barium lanthanum silver sulfide (Ba2LaAg5S6) in C2/m by r2SCAN meta-GGA => density-of-states mass of conduction electrons 0.85 m_e, Nc at 300 K 2e+19 per cm³, energy separation to the next conduction band 0.57 eV, hole eff. mass 1.4 m_e, mh* (DOS) 1.4 m_e, hole effective density of states (Nv) at 300 K 4.2e+19 per cm³
C9H10N2OS in P21 by r2SCAN+rVV10 => ΔHf -0.02 eV atom⁻¹
lanthanum copper selenide (LaCuSe) in P4/nmm by GGA-PBEsol => atomic volume 23.7 Å3/atom
HfZr3O8 in P1, electrons by HSE06+SOC => thermoelectric power (TEP) at 300 K with doping of 1e+18 per cubic centimetre -688 μV/K, thermoelectric power (TEP) at 300 K with doping of 1e+19 per cubic centimetre -490 μV/K, thermoelectric power (TEP) at 300 K with doping of 1e+20 per cubic centimetre -298 μV/K, thermoelectric power (TEP) at 300 K with doping of 1e+21 per cubic centimetre -135 μV/K
calcium zirconium oxide (CaZrO3) in Pbam by HSE06 hybrid DFT => calculated band gap 5.33 eV
sodium lithium palladium fluoride (Na2LiPdF6) in P21/c by HSE06 hybrid DFT => calculated minimum direct band gap 2.80 eV
Bi2Cs3Br9 perovskite, r2SCAN+rVV10 optimized structure by QSGW => calculated band gap 4.72 eV [experiment: optical gap 2.58 eV (layered vacancy-ordered triple perovskite, powder, 300 K, diffuse reflectance)]
YZrFe8B2 in P6/mmm by r2SCAN meta-GGA => Re(ε) at 633 nm -0.74, imaginary relative permittivity (2nk) at 633 nm 25
cementite-type Co3C by G₀W₀@PBEsol => PBEsol+G0W0 quasiparticle lifetime of electrons 2 eV above the Fermi level 3.2 fs, PBEsol+G₀W₀ inelastic mean free path (IMFP) of 2 eV electrons 0.9 nm, PBEsol+G₀W₀ inelastic mean free path (IMFP) of 5 eV electrons 0.6 nm, G0W0/PBEsol hot-hole lifetime at 2 eV 2.0 fs, hole inelastic mean free path at 2 eV (G0W0 on top of PBEsol) 0.2 nm, λ_maj/λ_min for 2 eV electrons (G0W0/PBEsol) 2.79
sodium thallium plutonium oxide (Na2TlPuO6) in P21/c by HSE06 hybrid DFT => calculated minimum direct band gap 2.68 eV
C22H24CdCl2N8O2S2 in P-1 by r2SCAN+rVV10 shifted to the HSE06 gap => RI at 589 nm (vibration direction 3° from a) 1.61, n (λ = 589 nm, E at 36° to b) 1.95, 589 nm refractive index for polarization 42° off the c-axis 2.09
GeAsSe(001) [Pnna] with a Ta(100) [Im-3m] overlayer by r2SCAN+rVV10 (remark: this method failed a lab check: work of separation) => work of separation per unit area 3.21 J/m²
Li3BN2 in P42/mnm by r2SCAN shifted to the HSE06 gap => photon energy at which the direct absorption coefficient reaches 1 μm⁻¹ 5.24 eV, calculated absorption edge offset above Eg 0.57 eV, photon energy at which the direct absorption coefficient reaches 10 μm⁻¹ 5.58 eV, α at 589 nm (direct transitions only) 0.00 per μm, η_max of an ideal 0.5 μm thick solar cell (direct transitions only) 0.0 %
FeZnP2O7 in P1 by r2SCAN meta-GGA => magnetic moment per atom 0.36 μB/atom
mercury tin sulfide (HgSnS) in P3m1 by r2SCAN and r2SCAN+rVV10 => largest ωLO among the polar modes 325 cm-1
CaCrTi(PO4)3 in R3c by r2SCAN+U and HSE06 => frequency of the strongest IR mode 933 cm-1, IIR of the strongest band 4196 km/mol, total infrared intensity 21523 km/mol, largest ωLO among the polar modes 1269 cm-1
Zr-Pd-Mn-Al compound Zr2PdMn3Al2 in P3m1, +0.8% (10-10) biaxial strain by r2SCAN meta-GGA (remark: doubtful) => atomic volume 17.5 Å3/atom
indium tungsten oxide (In6WO12) in R-3, interstitial hydrogen atom by HSE06 hybrid DFT (remark: further charges may be stable) => transition level ε(+1/0) measured from the VBM 3.70 eV, transition level ε(+1/0) measured down from the CBM 0.06 eV
Li-Au compound Li7Au2 in P-31m by GGA-PBEsol => ΔHf -0.25 eV atom⁻¹
aluminum titanium oxide (Al2TiO5) in Cmc21 by r2SCAN meta-GGA => largest ωLO among the polar modes 943 cm-1
W3Al8 in C2/m, (113) surface, ending in W over WAl8 by r2SCAN meta-GGA => out-of-plane displacement of outer tungsten atoms (positive away from the slab centre) -0.54 Å
TiYBO5 in C2/c by r2SCAN meta-GGA => ρ 4.61 g/cm^3
L10 CuNi, dilute Ta impurity by r2SCAN meta-GGA (remark: it replaces Cu) => ΔH_soln (at solute saturation) -0.16 eV, misfit volume ΔV 6.0 Å³ per solute atom
Ca-Sc-In compound CaScIn6 in P4/mmm by r2SCAN meta-GGA => modulus of rigidity (G) 25.6 GPa, modulus of elasticity 65.8 GPa, Poisson's ratio σ 0.29, ρ 6.68 g/cm^3, bulk modulus −V(∂P/∂V) 51.6 GPa, universal anisotropy factor AU 0.04